DFT results

With DD-r2SCANH, we obtain for zinc blende magnesium selenide (ε_biax = +1.6% in the (001) plane, all other strains zero) a calculated smallest direct gap of 4.284 eV. Experiment gives unstrained MgSe (zincblende, F-43m) a band gap of 4.0 eV.

With r2SCAN+rVV10, we obtain for La5ZnI4 (I4/m) a bulk modulus of 47 GPa.

With r2SCAN+rVV10, we obtain for C2HN3PbS (Pbca) a volume of 15.1 Å³ per atom. Measurements on it find a volume of 15.30 Å³/atom (296 K, diffraction).

Calculations on an InxGa1−xP (x = 0.9375)/ZnxCd1−xSe (x = 0.4375) heterostructure, coherently strained to (110)-oriented InP with HSE06 + SOC yield a hole barrier from the first layer into the second of 0.419 eV, a calculated first layer's gap of 1.351 eV and a calculated second layer's gap of 1.684 eV.

Calculations on Mo4W3V2 (P-3m1) with r²SCAN (remark: metallic, and in good metals electrons carry most of the heat) yield a bulk over shear modulus of 2.25, a longitudinal sound speed of 5.87 km/s, a transverse sound speed of 3.10 km/s, a mean sound speed of 3.47 km/s, a Debye temperature of 417 K and a minimum lattice thermal conductivity of 1.1 W/(m K).

Calculations on CoCaSr3O6 (R-3c) with r2SCAN+U yield a net magnetic moment of 0.09 μB per atom.

Calculations on Zn-Sn-W-O glass (cation ratio Zn:Sn:W = 47:37:16) with r²SCAN (remark: a learned potential made the glass) yield a static dielectric constant of 15.367.

With r2SCAN+rVV10, we obtain for cubic Ti3AlC(110)/orthorhombic MgTe2O5(001) a shortest distance across of 1.85 Å and an interface dipole of 0.27 eV.

Calculations on PbNaK2F6 (P21/c) with r²SCAN yield an electrons per atom (filled shells, F 2p) of 5.7 and a band centre from the valence band top (filled shells, F 2p) of -3.59 eV.

With PBEsol+DMFT at 600 K with a fixed double counting, we obtain for Ca2CoSn5 (I-42d) (double counting: fixed, bands: pbesol, kelvin: 600) a magnetic ions' share of the states at the poorer edge of the gap by DMFT, taken as 0 if there is no gap or a wide band sets it of 0.00 %.

With r2SCAN+U+rVV10, we obtain for a CdI2-type cobalt(II) bromide(10-11) slab (top layer Br, then Co, from the bulk band edges) a surface electron affinity of 4.81 eV.

Calculations on a Pt5Fe2(010) slab (C2/c) with r²SCAN yield a work function of 5.18 eV.

With r²SCAN, we obtain for CrInSr3O6 (R-3c) (face: (0 1 2)) a surface energy of the lowest termination of (012) of 1.06 J/m².

Calculations on VCrMgO4 (Imma) with r2SCAN+U yield an energy above hull of 5 meV/atom and a density of 4.31 g/cm³.

Calculations on Pb2Zn3S4Se (I-4m2) (with the lattice vectors of Zn3Hg2S4Se) with HSE06 yield a calculated smallest direct gap of 1.404 eV.

Calculations on Pt2PaAcGe2 (P-3m1) with r²SCAN yield a states at the Fermi level per eV per atom of its element (Ge 4p) of 0.047.